First-principles data

formula & space group & case & method & remark & computed band gap [eV] & lab value \\
\hline
SrC$_2$-II & C2/c & - & r2SCANh & - & 3.28 & - \\
monoclinic Sr$_{13}$Al$_6$Ge$_8$O & C2/m & - & DFT-HSE06 & - & 0.00 & - \\
CaZnSi$_2$O$_6$ clinopyroxene & - & - & GW (G0W0@r2SCAN) & - & 7.35 & - \\
hexagonal Ni$_3$GaTe$_2$ & P6$_3$/mmc & - & r2SCAN+rVV10 & - & 0.00 & - \\
ZrSn3S7Se & Pm & - & DFT (LDA) & - & 0.19 & - \\
NaCu3Te2 & R-3m & - & DFT-r2SCAN & - & 0.62 & - \\
Mn6GaGe & P4/mmm & - & TM & - & 0.00 & - \\
monoclinic ordered BaO$_4$I$_{1.5}$Br$_{0.5}$ & C2 & - & DFT-HSE06 & - & 2.46 & - \\
orthorhombic BaMgLa$_2$O$_5$ & Immm & - & CAM-B3LYP & - & 7.25 & - \\
orthorhombic Ba$_3$Pd$_2$P$_2$ & Immm & - & r2SCAN+rVV10 & - & 0.00 & - \\
triclinic LaBN$_2$ & P-1 & - & DFT-r2SCAN & - & 2.47 & - \\
BaNiF5 & Immm & - & DFT-HSE06 & - & 3.98 & - \\
hexagonal YPt$_2$Pb & P6$_3$/mmc & - & DFT-r2SCAN & - & 0.00 & - \\
tetragonal ordered Al$_{0.2}$Sc$_{0.8}$N & I4/m & - & rSCAN & - & 0.69 & - \\
triclinic ordered HfTiTe$_{1.5}$Se$_{1.5}$ & P-1 & 2 + 2 superlattice & DFT-HSE06 & - & 0.00 & - \\
B1 SrS & - & - & DFT-r2SCAN & - & 2.92 & band gap 4.1 eV \\
L12 CrPd3 & Pm-3m & +4.5% shear strain between [110] and [001] & DFT-HSE06 & not the ground state & 0.00 & - \\